DFT results

| compound | symmetry | case | method | remark | result | expt. |
|---|---|---|---|---|---|---|
| CaTiOF<sub>4</sub> | No. 9 | - | HSE06 | - | calculated smallest direct band-gap energy E<sub>g</sub>,dir 5.77 eV | - |
| RhCuAl | P4mm | - | r2SCAN | - | ρ 8.43 g/cm^3; energy relative to the most stable decomposition products 75 meV per atom; E<sub>coh</sub> 5.01 eV per atom; total density of states (TDOS) at E<sub>F</sub> 0.34 per eV per atom | - |
| InGaN<sub>2</sub> | No. 160 | +3% uniaxial strain along [0001], other dimensions held | PBEsol | - | E(ε) − E(0) 10.71 meV per atom; stress along the uniaxial loading direction (positive for tension) 9.015 GPa | - |
| CdPbPo2 | P-421m | - | r²SCAN+rVV10 | - | ρ 8.70 g/cm^3; energy relative to the most stable decomposition products 75 meV per atom; E<sub>coh</sub> 2.57 eV per atom | - |
| Sr<sub>2</sub>La<sub>3</sub>N<sub>3</sub>H<sub>4</sub> | No. 139 | - | r2SCAN | - | formation energy -1.04 eV per atom | - |
| AgFeOF<sub>2</sub> | No. 74 | - | r2SCAN | - | largest altermagnetic band splitting 0.25 eV; mean altermagnetic spin-splitting energy ⟨ΔE⟩ 0.046 eV; energy of the lowest non-altermagnetic order relative to the lowest altermagnetic order 46.2 meV per magnetic atom | - |
| tungsten disulfide | No. 166 | - | HSE06 | - | calculated smallest direct band-gap energy E<sub>g</sub>,dir 2.28 eV | WS2 (phase not stated): smallest direct gap = 2.06 eV (77 K, A exciton transition energy, exciton binding not added) |
| chalcopyrite-type LiPN<sub>2</sub> | - | +2% uniaxial strain along [100], other dimensions held | PBEsol | - | E(ε) − E(0) 2.955 meV per atom; stress along the uniaxial loading direction (positive for tension) 5.151 GPa | - |
| CsGeI<sub>2</sub>Br | No. 6 | - | r²SCAN+rVV10 | - | total magnetic moment per atom 0.00 μB per atom | - |
| Cs2Zn3N2S | R-3m | - | r2SCAN | - | total magnetic moment per atom 0.00 μB per atom | - |
| GaAl<sub>3</sub>PAs<sub>3</sub> | No. 160 | - | PBE | - | calculated VBM–CBM gap 1.26 eV | - |
| Fe<sub>3</sub>Pt<sub>4</sub>Ni<sub>5</sub> | No. 47 | - | LDA | - | calculated VBM–CBM gap 0.00 eV | - |
| wurtzite copper(I) iodide | - | - | PBEsol | - | atomic volume 26.2 Å^3/atom | volume = 28.51 Å³/atom (diffraction) |
| MoKrI3 | P63/mmc | u: 4.5, double counting: following, kelvin: 600 | PBEsol+DMFT at 600 K with U = 4.5 eV, paramagnetic | - | band gap of the paramagnetic state from DMFT 0.0 eV; largest dynamically screened local magnetic moment along a single axis in the paramagnetic phase (DMFT) 2.5 Bohr magnetons; maximum root-mean-square z component of the instantaneous local moment in DMFT 2.79 Bohr magnetons | - |
| Nb7MoC8 | Fm-3m | - | r2SCAN | - | atomic volume 11.1 Å^3/atom | - |
| BaAlGeH | No. 156 | at 2 GPa | PBE+D3(BJ) | without LO-TO splitting | maximum zone-center phonon frequency (no LO-TO splitting) 1283 1/cm | BaAlGeH (P3m1) at ambient pressure: highest zone-centre phonon = 1250 cm⁻¹ (powder, infrared and inelastic neutron scattering) |
| YCrF6 | R-3 | - | r²SCAN+U | - | ρ 4.96 g/cm^3; energy relative to the most stable decomposition products 168 meV per atom | - |
| Na3Fe4O8 | C2 | - | r2SCAN | - | max. atomic moment 3.45 Bohr magnetons; volume magnetization μ<sub>0M</sub> 0.05 T; FM stabilisation energy against the most favourable competing order -369 meV per magnetic atom | - |
| NaInS<sub>2</sub> | No. 122 | - | r2SCAN | - | atomic volume 26.5 Å^3/atom | NaInS2 (R-3m): volume = 20.76 Å³/atom (diffraction) |
| TaNbGe | No. 156 | - | PBEsol | - | lowest zone-center optical phonon frequency (negative if imaginary) 133.2 1/cm; phonon-limited basal-plane resistivity at 300 K 27.44 uOhm cm; phonon-limited resistivity along the c axis at 300 K 28.10 uOhm cm; λ<sub>e</sub>-ph 0.571; electronic mean free path ℓ at 300 K 6.081 nm | - |
| Sn<sub>2</sub>GeSi | No. 115 | - | GFN1-xTB (tight binding) | - | atomic volume 27.9 Å^3/atom | - |
| thallium chloride | No. 225 | - | r2SCAN | - | hole conductivity effective mass (directional harmonic mean) 0.477 mₑ | TlCl (phase not stated): hole mass = 0.98 m_e (transverse, polaron mass, 100 ellipsoid, at 5 K or lower, cyclotron resonance) |
| tetragonal sodium thioantimonate | No. 114 | - | PBE | - | total magnetic moment per atom 0.00 μB per atom | - |
| zircon-type ScVO4 | I41/amd | - | r²SCAN+rVV10 | - | lowest Γ-point optical vibrational wavenumber 95 1/cm; highest Γ-point phonon frequency including LO–TO splitting 982 1/cm; mean infrared-active phonon frequency 236 1/cm | - |